First-principles data

monoclinic InAl7N8 (indium aluminum nitride) in Cm, #8, nitrogen-on-aluminum antisite defect, site 4b at 0.34 0.25 0.18
functional: r2SCAN with HSE06 band edges
remark: further charges may be stable
double donor level (+/2+) above Ev: 1.03 eV
double donor level (+/2+) below Ec: 3.50 eV
donor level (0/+) above Ev: 1.64 eV
donor level (0/+) below Ec: 2.89 eV
acceptor level (-/0) above Ev: 2.61 eV
acceptor level (-/0) below Ec: 1.92 eV

Hf3Br2Cl4 in P3m1, -1.5% biaxial strain in the (0001) plane
functional: HSE06+D3
calculated smallest direct gap: 2.093 eV
hole conductivity effective mass (directional harmonic mean): 0.517 m0
total energy per atom referenced to zero strain: 6.130 meV per atom
average in-plane stress (σxx + σyy)/2 (tensile > 0): -2.842 GPa

indium monoselenide (0001) [P63/mmc]/cubic argon(111)
functional: r2SCAN+rVV10 with HSE06 band edges
valence-band offset (InSe minus Ar): 5.21 eV
conduction-band offset (InSe minus Ar): -4.08 eV

chalcopyrite zinc tin diarsenide
functional: GW (G₀W₀@r2SCAN)
calculated band-gap energy: 0.68 eV
experiment: band gap 0.7 eV (polycrystal, thermal gap from Arrhenius slope of high-temperature conductivity)

rhombohedral La2Ru3Fe intermetallic in R-3m, #166
functional: SevenNet-l3i5 (machine-learned potential)
frequency of the lowest Γ-point optical mode (negative values denote imaginary frequencies): -95.43 cm^-1

triclinic C16H18Cu4I4N6 in P-1, #2
functional: r2SCAN+rVV10
⟨q_Bader⟩(Cu): 0.55 e
⟨q_Bader⟩(C): 0.28 e
⟨q_Bader⟩(N): -0.98 e
⟨q_Bader⟩(H): 0.07 e
⟨q_Bader⟩(I): -0.49 e

monoclinic lanthanum chromate(V) in P21/c, #14, (011) face, terminated by O over O and LaCr
functional: r2SCAN+U
filled surface-state level above Ev: 0.23 eV
mean tensile surface stress (τ11 + τ22)/2: 1.3 N/m

tetragonal Al2TeSe2 in I41md, #109, at 600 K
functional: r2SCAN+rVV10
median phonon MFP for thermal transport: 80 nm
v_median of heat-carrying phonons: 1.9 km s⁻¹
median phonon lifetime (heat-carrying modes): 31 ps

In5CN4 in I4/m, +0.75% biaxial strain in the (110) plane
functional: r2SCAN meta-GGA
atomic volume: 13.0 Å³/atom

orthorhombic InGaAsSb in Pmm2, #25, -4.5% uniaxial strain along [100], other dimensions held
functional: MACE-MPA-0+D3(BJ) (machine-learned potential)
frequency of the lowest Γ-point optical mode (negative values denote imaginary frequencies): 28.39 cm^-1

rhombohedral In2GaS (indium gallium sulfide) in R-3m, #166
functional: r2SCAN+rVV10
total magnetic moment per atom: 0.00 μB/atom

MnPtSbO6 in C2/c, at 600 K
functional: r2SCAN+U
median phonon MFP for thermal transport: 18 nm
v_median of heat-carrying phonons: 2.8 km s⁻¹
median phonon lifetime (heat-carrying modes): 6.2 ps

amorphous Ge8As27Te53.3Se11.7 (at.%)
functional: HSE06 hybrid DFT
remark: a learned potential made the glass
calculated electronic gap not counting tail states: 1.42 eV

monoclinic Na2Sb4O7 in C2/c, #15, fluorine replacing oxygen, site 8f at 0.14 0.14 0.49
functional: r2SCAN with HSE06 band edges
ZPL position for hole capture by a center of charge -1: 2.76 eV
lattice reorganization energy λ (h⁺ capture, initial q = -1): 1.72 eV
photoluminescence peak energy for radiative recombination of a valence-band hole with the defect in charge state -1: 1.04 eV
photoluminescence linewidth at 300 K for recombination of a valence-band hole with the defect in charge state -1: 0.74 eV

orthorhombic Ca8Pd3Ag2 intermetallic in Cmmm, #65
functional: r2SCAN meta-GGA
unscreened intraband plasma energy: 3.10 eV
smallest principal value of unscreened ħω_p: 3.02 eV
energy of the lowest plasmon mode: 9.84 eV
plasmonic quality factor −ε1/ε2 at 633 nm: 1.2
solar absorptance at zero transmittance: 33 %
visible light transmittance of a 10 nm film: 48 %

rhombohedral Na2TlCeBr6 (sodium thallium cerium bromide) in R3, #146
functional: r2SCAN+U
site-projected magnetic moment of Ce: 1.01 Bohr magnetons

monoclinic CsYbP2O7 in P21/c, #14
functional: r2SCAN meta-GGA
effective density of states at the valence band edge at 300 K: 1e+21 cm⁻³
spacing between the uppermost valence band and the next one of like spin: 0.00 eV
energy offset to the valence-band maximum of the other spin channel: 0.34 eV

BaCaZnSb2 in Cmc21
functional: HSE06 hybrid DFT
calculated smallest direct gap: 0.816 eV

In4SbAs3 in Pmn21, (100) surface
functional: r2SCAN meta-GGA
γ_surf: 0.46 J m-2

rhombohedral Mg3Zn4STe6 in R3m, #160
functional: DFT (PBEsol)
hole conductivity effective mass (directional harmonic mean): 0.330 m0

amorphous B0.7In0.3O1.5 on GaN
functional: r2SCAN with hybrid band edges
remark: a learned potential made the glass; this method failed a lab check: barrier for electrons
conduction-band offset (B0.7In0.3O1.5 minus GaN): 1.15 eV

monoclinic Bi2MgPtO6 (bismuth magnesium platinum oxide) in P21/c, #14, at 600 K
functional: r2SCAN meta-GGA
κL along a in a single 100 nm grain: 2.3 W/m·K
grain-interior phonon thermal conductivity parallel to b at 100 nm grain size: 1.6 W/m·K
grain-interior phonon thermal conductivity parallel to c at 100 nm grain size: 2.0 W/m·K

monoclinic GdZrF7 (gadolinium zirconium fluoride) in P21, #4, (001) face
functional: r2SCAN+rVV10
surface ionisation energy: 10.37 eV

orthorhombic La3AgGa intermetallic in Cmcm, #63
functional: r2SCAN meta-GGA
bulk modulus K: 38 GPa